{"formula": "rutile VO2", "sg": "P42/mnm", "xc": "HSE06", "HSE06 bulk modulus [GPa]": 278, "shear modulus (HSE06) [GPa]": 141, "elastic modulus E at the HSE06 level [GPa]": 362, "experiment": "VO2 (monoclinic M1, P21/c): bulk modulus = 213 GPa (300 K, high-pressure powder XRD)"}